Calculated properties

In experiments on Li2O (Fm-3m), the electronic permittivity is 2.68 (infrared reflectivity) and the refractive index is 1.644 (cubic, at 589 nm, 298 K). With BLYP, we obtain for Li2O [Fm-3m] a lowest optical phonon at the zone centre (negative if imaginary) of 413.1 cm⁻¹, a mean electronic relative permittivity of 2.766, a long-wavelength refractive index (mean over directions) of 1.663 and a birefringence (extraordinary less ordinary index) of 0.000.
With r2SCAN meta-GGA, we obtain for rhombohedral Ba2RhPtGa6 [R-3m] an elastic constant (C11) of 134 GPa, an elastic constant (C12) of 54.1 GPa, an elastic constant (C13) of 48.1 GPa, an elastic constant (C33) of 137 GPa, an elastic constant (C44) of 48.4 GPa and an elastic constant (C14) of -19.7 GPa.
With HSE06 hybrid DFT, we obtain for N_{O} in cubic Sc3Ga5O12 [Ia-3d] (remark: further charges may be stable) a transition level above valence band (+3/+2) of 1.01 eV, a transition level below conduction band (+3/+2) of 4.43 eV, a transition level above valence band (+2/+1) of 1.71 eV, a transition level below conduction band (+2/+1) of 3.73 eV, a transition level above valence band (+1/-1) of 2.29 eV and a transition level below conduction band (+1/-1) of 3.16 eV.
Calculations on trigonal YSc3C2S2 [P3m1] with r2SCAN meta-GGA yield a mean Bader basin volume (Y) of 13.7 Å³, a mean Bader basin volume (Sc) of 10.0 Å³, a mean Bader basin volume (C) of 18.9 Å³ and a mean Bader basin volume (S) of 24.5 Å³.
Calculations on rhombohedral RhCu6 [R-3m] with r2SCAN meta-GGA yield a calculated band gap of 0.00 eV.
With HSE06+D3, we obtain for TiHf2S5Se [Cm] a density of 5.370 g/cm³, a mean distance to the nearest neighbour of 2.484 Å, a lattice constant a of 13.54 Å, a lattice constant b of 3.568 Å, a lattice constant c of 8.628 Å and a β of the conventional cell of 107.2 °.
Calculations on tetragonal MgIn4 [I4/m] with r2SCAN meta-GGA yield an electrons per atom (filled shells, In 5s) of 1.3, a band centre from the Fermi level (filled shells, In 5s) of -4.77 eV, an electrons per atom (filled shells, In 5p) of 2.0 and a band centre from the Fermi level (filled shells, In 5p) of -3.49 eV.
Measurements on GaTaO4 (P2/c) find a band gap of 4.61 eV (powder, diffuse reflectance). With HSE06 hybrid DFT, we obtain for wolframite-type gallium tantalate a calculated least direct gap of 5.38 eV and a calculated band gap with spin-orbit coupling of 5.17 eV.
Calculations on holes in BaMg2P2 [P-3m1] with HSE06 + spin-orbit coupling yield a highest power factor over relaxation time (300 K) of 15 ×10¹⁰ W/(m K² s), a highest power factor over relaxation time (600 K) of 46 ×10¹⁰ W/(m K² s) and a highest power factor over relaxation time (900 K) of 83 ×10¹⁰ W/(m K² s).
Measurements on Li (phase not stated) find a bulk modulus of 12 GPa (195 K, cubic, from single-crystal elastic constants). Calculations on tetragonal Li (metallic lithium) [I4/mmm] with DFT (PBEsol) yield a bulk modulus of 14 GPa.
Calculations on tetragonal CsLiHgSe2 [I-4m2] with DFT (PBEsol) yield a lowest optical phonon at the zone centre (negative if imaginary) of 46.00 cm⁻¹.
With HSE06 + spin-orbit coupling, we obtain for holes in orthorhombic Rb2LiAlBi2 [Ibam] a Seebeck coefficient at 900 K (doping 1e+18 per cm³) of 124 μV/K, a Seebeck coefficient at 900 K (doping 1e+19 per cm³) of 336 μV/K, a Seebeck coefficient at 900 K (doping 1e+20 per cm³) of 165 μV/K and a Seebeck coefficient at 900 K (doping 1e+21 per cm³) of 68 μV/K.
Calculations on tetragonal MgMnN2 [I-42d] with r2SCAN meta-GGA yield a volume of 11.5 Å³ per atom.
Calculations on Sc4Ni2C5 [Pmm2] with r2SCAN meta-GGA yield a mean Bader charge (Sc) of 1.72 e, a mean Bader charge (Ni) of -0.23 e and a mean Bader charge (C) of -1.28 e.
Calculations on rhombohedral Rb4Nd3SmSe8 [R-3m] with r2SCAN+rVV10 yield an energy above hull of 1 meV/atom and a density of 5.05 g/cm³.
Calculations on trigonal CdZn5S4Se2 [P3m1] with PBEsol+D3(BJ) yield a calculated band gap of 1.43 eV.
Calculations on cubic SrYIr4 [F-43m] with DFT (PBEsol) yield a lattice constant a of 7.562 Å, a density of 14.52 g/cm³ and a mean distance to the nearest neighbour of 2.826 Å.
With r2SCAN meta-GGA, we obtain for tetragonal Y3Rh5Ga2 [P4/mbm] a unscreened plasma energy of free electrons of 4.04 eV, a least unscreened plasma energy over polarisations of 3.22 eV, a lowest plasmon of 12.49 eV, a plasmonic quality −ε1/ε2 at 633 nm of 0.20, a sunlight absorbed by an opaque piece of 41 % and a daylight through a 10 nm film of 33 %.
Calculations on W on Hf's site in HfO2 [Pca21] with HSE06 hybrid DFT (remark: some electrons of W_Hf(-4) may be the host's own) yield a net spin moment (charge -4) of 0 μB.
With r2SCAN meta-GGA, we obtain for stannite Cu2HgGeS4 [I-42m] a percent change of axes for 1 percent of volume (a) of 0.31 and a percent change of axes for 1 percent of volume (c) of 0.39.
With r2SCAN meta-GGA, we obtain for monoclinic MnFeCo16 [C2/m] a volume of 11.0 Å³ per atom.
Calculations on pyrochlore calcium pyrotantalate with HSE06 hybrid DFT yield a calculated band gap of 3.79 eV.
Calculations on rhombohedral MgNiGe2O6 [R3] with r2SCAN meta-GGA yield a density of 5.58 g/cm³, an energy above competing phases of 16 meV/atom and a cohesive energy of 5.05 eV/atom.
Calculations on monoclinic CsK2Cr3Te6 [C2/m] (nonmagnetic calculation) with r2SCAN meta-GGA yield a volume of 27.4 Å³ per atom.
Calculations on monoclinic SrCa4CdSe6 [C2/m] with SCAN (remark: doubtful: it includes the strain energy of another functional's geometry) yield an energy of formation of -1.99 eV per atom.
Calculations on trigonal Ac2H2TeS [P-3m1] with r2SCAN shifted to the HSE06 gap yield an onset of direct absorption at 1 per μm of 2.85 eV, a calculated onset above band gap of 0.05 eV, an onset of direct absorption at 10 per μm of 3.79 eV, a direct absorption at 589 nm of 0.00 per μm and an efficiency of an ideal solar cell 0.5 μm thick by direct absorption of 6.0 %.
With r2SCAN+SOC, we obtain for Ga substituting for Zn in Y4Ag3Zn [P4/mmm] (1 in 4) a density of states within about 0.4 eV of the Fermi level of 0.711 states/eV per atom.
With r2SCAN meta-GGA, we obtain for CaFe6Al6 [Immm] a resistivity times mean free path along worst axis of 29.7 ×10⁻¹⁶ Ω m² and a spin polarisation of current of 50 %.
With r2SCAN meta-GGA, we obtain for tetragonal Co3ZnGa2 [P4/mmm] a calculated band gap of 0.00 eV.
With r2SCAN meta-GGA, we obtain for orthorhombic La6PdAg2 [Amm2] a field gradient Vzz (Pd) of 11.7 ×10²¹ V/m², a field gradient's asymmetry (Pd) of 0.22, a quadrupole coupling size (Pd) of 187 MHz, a highest NQR line (Pd) of 55.7 MHz, a field gradient Vzz (Ag) of -5.41 ×10²¹ V/m² and a field gradient's asymmetry (Ag) of 0.97.
With r2SCAN meta-GGA, we obtain for hexagonal ordered Ta0.5Nb1.5Se3 [P6_322] a field gradient Vzz (Ta) of -2.97 ×10²¹ V/m², a field gradient's asymmetry (Ta) of 0.00, a quadrupole coupling size (Ta) of 227 MHz, a highest NQR line (Ta) of 48.7 MHz, a field gradient Vzz (Se) of 4.04 ×10²¹ V/m² and a field gradient's asymmetry (Se) of 0.15.
With r2SCAN meta-GGA, we obtain for hexagonal NpHS [P-6m2] an electron density of states mass of 0.35 m_e, an effective density of conduction states at 300 K of 5.3e+18 per cm³, a distance to the next conduction band of its spin of 0.62 eV, a hole mass of 0.96 m_e, a hole density of states mass of 1.9 m_e and an effective density of valence states at 300 K of 6.8e+19 per cm³.